r²SCAN predicts that MnAuSe4 [P2/m] has a shear modulus of 21.8 GPa, an elastic modulus of 54.4 GPa, a Poisson's ratio of 0.25, a volumetric mass density of 6.75 g/cm³, a bulk modulus of 32.9 GPa and a universal anisotropy factor A$_U$ of 1.3.
r²SCAN gives Ag3PtRh3O8 [C2/m] a ΔE$_f$ of -0.7 eV per atom.
r2SCAN+D3(BJ) predicts that gold trichloride [P2$_1$/c] (+2% isotropic strain within the (001) plane) (remark: doubtful) has a reciprocal of the direction-averaged inverse hole effective mass of 2.374 m_0.
HSE06+SOC predicts that AgAuAl$_2$O$_4$ [P$\bar{6}$m2] has a Seebeck coefficient S$_a$ of the undoped material at 900 K of 505 μV/K and an intrinsic Seebeck coefficient along the c axis at 900 K of -869 μV/K.
HSE06+SOC predicts that electrons as charge carriers in Bi$_2$O$_2$(SO$_4$) [C2/c] has a maximum power factor divided by relaxation time at 300 K with a Seebeck coefficient magnitude of at least 100 μV/K of 4.7 ×10¹⁰ W/(m K² s).
r²SCAN gives a dilute B impurity in Hf$_2$InN [P6$_3$/mmc] a solution energy of B on the N site of -2.24 eV, a solution energy of B on the N site at saturation of -0.68 eV and a misfit volume of substitutional boron on the nitrogen sublattice of 6.5 Å^3.
r²SCAN gives LaTiNbGe$_2$ [I$\bar{4}$m2] an electric field gradient V$_{zz}$ at Ge of 9.52 ×10²¹ V/m², a Ge quadrupolar asymmetry parameter η$_Q$ of 0.09, a magnitude of C$_Q$(Ge) of 45.1 MHz and a highest pure quadrupole resonance frequency of germanium of 7.52 MHz.
r²SCAN predicts that aluminum orthophosphate [C2] has a refractive index for light polarized at θ = 41° from z and φ = 180° from x of 1.417, a refractive index for light polarized at θ = 49° from z and φ = 0° from x of 1.424 and a refractive index for light polarized along the b axis of 1.426. Experimentally, AlPO4 (P3221) has a refractive index of 1.5235 (at 589 nm, in the basal plane, mineralogical optical data).
r²SCAN gives Cu$_2$PbSeS$_2$ [Cc] (in the unit cell of Cu$_2$GeSeS$_2$) a compression modulus of 112 GPa.
r²SCAN gives the (101) surface of Ta4Nb5In [P4/mmm] (ending in TaNb over TaNb and NbIn) an outward displacement of the outermost Nb atoms relative to the slab centre of -0.32 Å and an outward displacement of the outermost Ta atoms relative to the slab centre of -0.36 Å.
PBEsol predicts that K$_2$NaAg$_3$Sb$_2$ [R$\bar{3}$m] has a lowest ω$_{opt}$(Γ) (< 0 if imaginary) of 18.48 cm-1.
PBEsol predicts that K$_2$Li$_2$PtO$_4$ [C2/m] (+1% uniaxial strain parallel to [001]) has an E$_{strain}$ of 0.325 meV atom⁻¹ and an applied uniaxial stress (σ > 0 for tension) of 0.863 GPa.
r²SCAN gives Zr4SnAsN2 [P-6m2] a shortest Zr–N bond length of 2.30 Å, a shortest Zr–As bond length of 2.72 Å and a shortest Zr–Sn bond length of 3.07 Å.
r²SCAN gives Ba$_6$ZnRu$_2$O$_{12}$ [C2/m] an electric field gradient V$_{zz}$ at Zn of -10.6 ×10²¹ V/m², a Zn quadrupolar asymmetry parameter η$_Q$ of 0.02, a magnitude of C$_Q$(Zn) of 31.1 MHz, a highest pure quadrupole resonance frequency of zinc of 9.34 MHz, an electric field gradient V$_{zz}$ at Ru of -3.28 ×10²¹ V/m² and a Ru quadrupolar asymmetry parameter η$_Q$ of 0.26.
HSE06 predicts that PrAcS$_3$ [Pnma] (remark: 4f levels left out) has a computed band-gap energy of 1.9 eV.
r2SCAN+U predicts that BiFePaO6 [Cmm2] has a volume per atom of 14 Å^3/atom.